DFT results

When trigonal SrMoF6 [P312] is calculated with PET-OMat-S (machine-learned potential), the average volume per atom is 17.9 Å³ per atom.

We ran N12 on a two-dimensional (2D) nanosheet of monoclinic Sn4PtS10 [C2/m] (layer number N = 1) and found that its calculated bandgap energy is 1.65 eV.

We ran r2SCAN+U shifted to the HSE06 gap on perovskite PrCrO3 and found that its refractive index for 589 nm light polarised parallel to the a-axis is 2.20, its refractive index for 589 nm light polarised parallel to the b-axis is 2.18 and its refractive index along the c axis at 589 nm is 2.21.

When Sr2Pd4Al3 [Cmce] is calculated with r2SCAN, the mean net atomic charge of Sr from Bader analysis is 1.33 e, the mean net atomic charge of Pd from Bader analysis is -1.61 e and the mean net atomic charge of Al from Bader analysis is 1.26 e.

We ran r2SCAN+rVV10 with HSE06 band edges on Ag vacancy in AgCdAlTe3 [Cm] (in the growth that favours it most) and found that its defect formation energy ΔHD,q (q = +1, EF = EV) is 1.22 eV, its defect formation energy ΔHD,q (q = 0, EF = EV) is 0.51 eV and its defect formation energy ΔHD,q (q = -1, EF = EV) is 0.59 eV.

When monoclinic HfTi5N5 [C2/m] is calculated with r2SCAN, the shear modulus is 142 GPa, the elastic modulus (E) is 358 GPa, the Poisson's ratio (μ) is 0.26, the density ρ is 6.84 g/cm3, the bulk modulus of elasticity is 247 GPa and the universal elastic anisotropy index is 0.06.

We ran r2SCAN on orthorhombic BaInF5 [Immm] and found that its magnitude of the In quadrupole coupling constant is 177 MHz and its position of the highest-frequency peak in the indium NQR spectrum is 27.4 MHz.

When tetragonal Zr3Rh2 [P4/mmm] is calculated with r2SCAN, the DOS(EF) is 0.76 per eV per atom.

We ran r2SCAN+rVV10 with HSE06 band edges on Mg (0001) deposited on rhombohedral LaAlO3 (10-14), fit 3 (remark: this method failed a lab check: a barrier's change between two metals on one substrate) and found that its electron Schottky barrier is 0.914 eV and its hole Schottky barrier is 4.33 eV.

When rhombohedral LiSr2O2Cl [R-3m] is calculated with an estimate of Ce³⁺'s light (r2SCAN+U ΔSCF and a learned potential's force constants), the estimated Ce³⁺ Stokes shift is 1.46 eV and the estimated FWHM of each of the two Ce³⁺ emission bands at 300 K is 490 meV.

When tetragonal TaON [I4_1md] (temperature: 300 K) is calculated with r2SCAN, the κL,a is 16 W/m-K, the b-direction phonon thermal conductivity kph is 16 W/m-K and the κL along c is 6.7 W/m-K.

We ran r2SCAN on tetragonal TiCoAl5 [P4/mmm] and found that its stiffness matrix element C11 is 255 GPa, its stiffness matrix element C12 is 45.7 GPa, its stiffness matrix element C13 is 65.2 GPa, its stiffness matrix element C33 is 253 GPa, its stiffness matrix element C44 is 79.9 GPa and its stiffness matrix element C66 is 74.8 GPa.

We ran r2SCAN with HSE06 band edges on a substitutional Li impurity at the Mg site in cubic MgS [F-43m] and found that its (0/-) CTL above the VBM is 1.48 eV and its (0/-) CTL below the CBM is 3.05 eV.

We ran r2SCAN on tetragonal NaFeS2 [I-42d] and found that its E_f is -0.91 eV atom⁻¹.

When tetragonal SmCr2Si2 [I4/mmm] is calculated with r2SCAN, the samarium 5d occupation number per atom is 2.3, the normalized first moment of the occupied Sm 5d projected density of states about EF is -2.32 eV, the chromium 3d occupation number per atom is 5.0, the normalized first moment of the occupied Cr 3d projected density of states about EF is -1.92 eV, the silicon 3p occupation number per atom is 3.1 and the normalized first moment of the occupied Si 3p projected density of states about EF is -2.86 eV.

We ran r2SCAN on trigonal BaGaPO [P3m1] (temperature: 600 K) and found that its lattice thermal conductivity (kL) is 2.4 W/m-K, its κL (isotopically pure) is 2.4 W/m-K, its κL at 100 nm grain size is 1.9 W/m-K, its phonon thermal diffusivity Dph is 1.3 mm²/s, its CV per unit volume is 1.84 MJ/(m³ K) and its mode-heat-capacity-weighted average anharmonic linewidth as a percentage of frequency is 5.0.

When trigonal Ce2N2Se [P-3m1] is calculated with r2SCAN, the mean onsite force constant of the cerium atoms is 216 N/m, the mean onsite force constant of the nitrogen atoms is 137 N/m and the mean onsite force constant of the selenium atoms is 87 N/m.

When La3Rh7Au2 [R-3m] is calculated with r2SCAN, the mean net atomic charge of La from Bader analysis is 1.52 e, the mean net atomic charge of Rh from Bader analysis is -0.50 e and the mean net atomic charge of Au from Bader analysis is -0.53 e.

We ran r2SCAN+U on V4(P4O13)(PO4)(P2O7) [P-1] and found that its average volume per atom is 12.6 Å³ per atom.

We ran r2SCAN on tetragonal Pt4CuAu [P4/mmm] and found that its shear modulus is 49.2 GPa, its elastic modulus (E) is 138 GPa, its Poisson's ratio (μ) is 0.40, its density ρ is 19.2 g/cm3, its bulk modulus of elasticity is 227 GPa and its universal elastic anisotropy index is 1.7.

We ran r2SCAN+rVV10 on Sc2Si5Sb3 [R-3m] and found that its net magnetic moment μ is 0.00 μ_B/atom.

When InGa3P2Sb2 [Cmm2] is calculated with r2SCAN, the calculated direct band gap is 0.183 eV.

When unstrained HgTe (F-43m) is measured, the volume is 34.01 Å³/atom (diffraction). When HgTe [F-43m] (-3% biaxial strain in the (110) plane) is calculated with Stillinger-Weber (force field), the average volume per atom is 32.7 Å³ per atom.

When the Si-Mg pair (Si_Hf–Mg_Hf) in ferroelectric orthorhombic HfO2 is calculated with r2SCAN (remark: some electrons of Mg_Hf–Si_Hf(-4) may be the host's own; Mg_Hf–Si_Hf(-4) may not be converged), the complex binding energy (Mg_Hf′′ + Si_Hf′′ ⇌ (Mg_Hf-Si_Hf)′′′′, energy released on pairing) is -0.24 eV.